Measured properties

When MnTe (α, NiAs type, P63/mmc, 4 atoms per cell, 175 K) is measured, the unit cell volume is 98.56 Å³.
When Na3Li3Fe2F12 (Ia-3d, Z = 8, diffraction) is measured, the unit cell volume is 1901 Å³.
When Th2Ta2O9 (C2221, 104 atoms per cell, diffraction) is measured, the unit cell volume is 1330 Å³.
When PbS (cubic, Fm-3m, 8 atoms per cell) is measured, the unit cell volume is 209.6 Å³.
Researchers measured Cr2As (Cu2Sb type, P4/nmm, Z = 2) and found that its unit cell volume is 81.86 Å³.
Researchers measured Ag2WO4 (Fd-3m, Z = 8, powder X-ray diffraction) and found that its unit cell volume is 813.5 Å³.
When ZnAl2Se4 (defect chalcopyrite, I-4, Z = 2, 298 K) is measured, the unit cell volume is 325.5 Å³.
Researchers measured AgGaTe2 (chalcopyrite, I-42d, 16 atoms per cell) and found that its unit cell volume is 471.3 Å³.
When LiCaVF6 (LiCaAlF6 type, P-31c, 18 atoms per cell) is measured, the unit cell volume is 223 Å³.
Researchers measured TiH2 (I4/mmm, Z = 2, 80 K) and found that its unit cell volume is 43.72 Å³.
When K3IrN6O12 (Fm-3m, 88 atoms per cell, diffraction) is measured, the unit cell volume is 1181 Å³.
Researchers measured Sr3SiO5 (P4/ncc, Z = 4, diffraction) and found that its unit cell volume is 515.4 Å³.
Researchers measured PuPt4 (Cmmm, 10 atoms per cell, diffraction) and found that its unit cell volume is 210.1 Å³.
Researchers measured AgFeO2 (CsCl2I type, R-3m, hexagonal axes, 12 atoms per cell) and found that its unit cell volume is 146.7 Å³.
Researchers measured FeF2 (rutile, P42/mnm, 6 atoms per cell) and found that its unit cell volume is 72.81 Å³.
When W (cubic, Im-3m, 2 atoms per cell, 293 K, asymmetric X-ray film method) is measured, the unit cell volume is 31.7 Å³.
When GaH9C3POCl3 (Cc, Z = 4, diffraction) is measured, the unit cell volume is 995.2 Å³.
When LiHg (CsCl type (B2), Pm-3m, 2 atoms per cell, at 50.9 at.% Li) is measured, the unit cell volume is 35.74 Å³.
Researchers measured MgCe (CsCl type, Pm-3m, 2 atoms per cell, 298 K) and found that its unit cell volume is 59.78 Å³.
Researchers measured Ni3P (I-4, Z = 8, single crystal, 295 K, single-crystal X-ray diffraction) and found that its unit cell volume is 351.4 Å³.
Researchers measured USb2Au (P4/nmm, Z = 2) and found that its unit cell volume is 188.2 Å³.
Researchers measured CuInTe2 (I-42d, 16 atoms per cell, powder XRD) and found that its unit cell volume is 476.6 Å³.
When Cs2NaDyCl6 (Fm-3m, 40 atoms per cell, X-ray powder diffraction) is measured, the unit cell volume is 1240 Å³.
When CuBi2O4 (kusachiite, P4/ncc, Z = 4) is measured, the unit cell volume is 421.8 Å³.
When La2O3 (bixbyite type, Ia-3, Z = 16) is measured, the unit cell volume is 1474 Å³.
When K2UO4 (I4/mmm, Z = 2, powder, 295 K, X-ray diffraction) is measured, the unit cell volume is 247.5 Å³.
Researchers measured VH2 (γ, fcc dihydride, Fm-3m, Z = 4) and found that its unit cell volume is 76.23 Å³.
When K3IrN6O12 (Fm-3m, Z = 4, diffraction) is measured, the unit cell volume is 1181 Å³.
Researchers measured LiMnO2 (Pmmn, Z = 2, powder, synchrotron X-ray diffraction) and found that its unit cell volume is 73.9 Å³.
When Ti2InC (211 MAX phase, hexagonal, P63/mmc, Z = 2, powder, 300 K, synchrotron XRD) is measured, the unit cell volume is 119.9 Å³.
When Ba6Na2V2Ru2O17 (P63/mmc, Z = 2, diffraction) is measured, the unit cell volume is 878.2 Å³.
Researchers measured Ba2MnZn2As2O2 (I4/mmm, Z = 2, 295 K, powder neutron diffraction) and found that its unit cell volume is 351.1 Å³.